Within r2SCAN, monoclinic Mg2Sr5 in #15 is found to have an energy of formation of 0.0 eV per atom. As measured, NdFeO3 (Pnma) has a formation enthalpy of -1358 kJ/mol (298.15 K, solid-state electrochemical cells and DSC). Within HSE06+D3, NdFeO3 in Pnma is found to have an energy of formation of -2.8 eV per atom. Within r2SCAN+U, orthorhombic CoInLaO5 in #62 is found to have an energy of formation of -2.0 eV per atom. Ni9Sb8 in P-6m2 was studied in r2SCAN, where its energy of formation equals -0.2 eV per atom.